Calculated properties

rhombohedral GeTe, -0.75% biaxial strain in the (0001) plane; PBEsol; Hill shear modulus 34.90 GPa; VRH Young's modulus 83.37 GPa; stiffness matrix element C11 110.2 GPa; stiffness matrix element C12 20.77 GPa; stiffness matrix element C13 26.70 GPa; vs experimental value: unstrained GeTe (R3m): shear modulus = 23.4 GPa (ultrasonic pulse-echo time of flight), Young's modulus = 50.9 GPa (resonant ultrasound spectroscopy at room temperature)
CaPbS2 in P4/mmm; PET-OMAD-S (machine-learned potential); Hill shear modulus 31.26 GPa; VRH Young's modulus 79.18 GPa; maximum zone-centre vibrational frequency of the computational cell 188.3 cm-1; enthalpy of mixing ΔH_mix from the Fm3̄m end members CaS and PbS 16.91 meV atom⁻¹; Voigt-Reuss-Hill Poisson ratio ν_VRH 0.267; v_L (polycrystal) 4.292 km/s
HfSn3O8 in Immm; PET-OMAD-S (machine-learned potential); Hill shear modulus 68.33 GPa; VRH Young's modulus 183.2 GPa; maximum zone-centre vibrational frequency of the computational cell 750.2 cm-1; enthalpy of mixing ΔH_mix from the P42/mnm end members SnO₂ and HfO₂ 15.13 meV atom⁻¹; Voigt-Reuss-Hill Poisson ratio ν_VRH 0.340; v_L (polycrystal) 6.141 km/s
tetragonal CdMgTe₂ in P4̄m2; PET-OMAD-S (machine-learned potential); Hill shear modulus 11.11 GPa; VRH Young's modulus 30.35 GPa; maximum zone-centre vibrational frequency of the computational cell 251.5 cm-1; enthalpy of mixing ΔH_mix from the F4̄3m end members CdTe and MgTe 4.381 meV atom⁻¹; Voigt-Reuss-Hill Poisson ratio ν_VRH 0.366; v_L (polycrystal) 3.302 km/s
tetragonal AlScN₂ in P4/mmm; PET-OMAD-S (machine-learned potential); Hill shear modulus 173.4 GPa; VRH Young's modulus 406.4 GPa; maximum zone-centre vibrational frequency of the computational cell 624.8 cm-1; enthalpy of mixing ΔH_mix from the Fm3̄m end members ScN and AlN 186.7 meV atom⁻¹; Voigt-Reuss-Hill Poisson ratio ν_VRH 0.172; v_L (polycrystal) 10.23 km/s
PdGa in P213; PET-OMAD-S (machine-learned potential); Hill shear modulus 50.45 GPa; VRH Young's modulus 135.4 GPa; stiffness matrix element C11 215.3 GPa; stiffness matrix element C12 106.1 GPa; stiffness matrix element C44 47.87 GPa; Voigt-Reuss-Hill Poisson ratio ν_VRH 0.342
Zr4HgGeC2 in P-6m2; PET-MAD-S 1.6 (machine-learned potential); Hill shear modulus 65.52 GPa; VRH Young's modulus 165.3 GPa; stiffness matrix element C11 224.6 GPa; stiffness matrix element C12 60.99 GPa; stiffness matrix element C13 70.25 GPa; stiffness matrix element C33 188.6 GPa
cubic CdBe₃Te₄ in P4̄3m; PBEsol; Hill shear modulus 28.12 GPa; VRH Young's modulus 72.00 GPa; maximum zone-centre vibrational frequency of the computational cell 478.1 cm-1; enthalpy of mixing ΔH_mix from the F4̄3m end members CdTe and BeTe 59.22 meV atom⁻¹; Voigt-Reuss-Hill Poisson ratio ν_VRH 0.280; v_L (polycrystal) 4.128 km/s
Ba2PbSnO6 in P4/mmm; MACE-MPA-0 (machine-learned potential); Hill shear modulus 66.90 GPa; VRH Young's modulus 168.6 GPa; stiffness matrix element C11 204.9 GPa; stiffness matrix element C12 80.84 GPa; stiffness matrix element C13 66.27 GPa; stiffness matrix element C33 217.0 GPa
tetragonal In₂BPAs₂ in I4̄m2; SevenNet-0 (machine-learned potential); Hill shear modulus 11.10 GPa; VRH Young's modulus 31.33 GPa; stiffness matrix element C11 83.25 GPa; stiffness matrix element C12 35.77 GPa; stiffness matrix element C13 48.83 GPa; stiffness matrix element C33 101.1 GPa
Pt2Cu3 in P-3m1; PET-OMAD-S (machine-learned potential); Hill shear modulus 20.79 GPa; VRH Young's modulus 59.87 GPa; stiffness matrix element C11 217.2 GPa; stiffness matrix element C12 164.0 GPa; stiffness matrix element C13 103.2 GPa; stiffness matrix element C33 327.2 GPa
half-Heusler ZnLiP, at 6 GPa; PBEsol; Hill shear modulus 63.31 GPa; VRH Young's modulus 155.5 GPa; stiffness matrix element C11 165.7 GPa; stiffness matrix element C12 60.29 GPa; stiffness matrix element C44 71.56 GPa
tetragonal Al₂GaScN₄ in P4mm; MACE-MPA-0+D3(BJ) (machine-learned potential); Hill shear modulus 139.5 GPa; VRH Young's modulus 345.9 GPa; stiffness matrix element C11 447.0 GPa; stiffness matrix element C12 58.90 GPa; stiffness matrix element C13 160.5 GPa; stiffness matrix element C33 336.4 GPa
zinc blende GaAs, at 4 GPa; PBEsol; Hill shear modulus 44.72 GPa; VRH Young's modulus 114.7 GPa; stiffness matrix element C11 128.2 GPa; stiffness matrix element C12 67.98 GPa; stiffness matrix element C44 58.30 GPa; vs experimental value: GaAs (F-43m) at ambient pressure: shear modulus = 46.6 GPa, Young's modulus = 116 GPa, C11 = 118 GPa (293 K); GaAs (zinc blende, F-43m) at ambient pressure: C44 = 59.4 GPa (300 K); GaAs (zincblende, F-43m) at ambient pressure: C12 = 56.6 GPa
parascandolaite (MgKF₃); PBE; Hill shear modulus 43.06 GPa; VRH Young's modulus 106.3 GPa; stiffness matrix element C11 122.5 GPa; stiffness matrix element C12 38.62 GPa; stiffness matrix element C44 43.83 GPa; Voigt-Reuss-Hill Poisson ratio ν_VRH 0.234; vs experimental value: shear modulus = 48.9 GPa (298 K, ultrasonic pulse superposition), C11 = 138.5 GPa (298 K, ultrasonic pulse superposition), C12 = 44.1 GPa (298 K, ultrasonic pulse superposition), C44 = 49.83 GPa, Poisson's ratio = 0.234 (perovskite, single crystal, 298 K, Hill average of single-crystal constants, ultrasonic pulse)
trigonal HgCd₂S₃ in P3m1; PET-OMAD-S (machine-learned potential); Hill shear modulus 15.70 GPa; VRH Young's modulus 43.33 GPa; stiffness matrix element C11 86.82 GPa; stiffness matrix element C12 49.57 GPa; stiffness matrix element C13 43.78 GPa; stiffness matrix element C33 91.24 GPa
trigonal Al₂RhIr in P3m1; PET-OMat-S (machine-learned potential); Hill shear modulus 52.73 GPa; VRH Young's modulus 142.3 GPa; stiffness matrix element C11 266.1 GPa; stiffness matrix element C12 90.40 GPa; stiffness matrix element C13 90.74 GPa; stiffness matrix element C33 352.1 GPa
In2GaAlAs4 in P-42m; PET-OMAD-S (machine-learned potential); Hill shear modulus 28.77 GPa; VRH Young's modulus 74.24 GPa; stiffness matrix element C11 83.52 GPa; stiffness matrix element C12 47.27 GPa; stiffness matrix element C13 46.07 GPa; stiffness matrix element C33 85.04 GPa
antifluorite Na₂Se; PET-OMAD-S (machine-learned potential); Hill shear modulus 13.85 GPa; VRH Young's modulus 34.69 GPa; stiffness matrix element C11 42.26 GPa; stiffness matrix element C12 13.82 GPa; stiffness matrix element C44 13.62 GPa; Voigt-Reuss-Hill Poisson ratio ν_VRH 0.252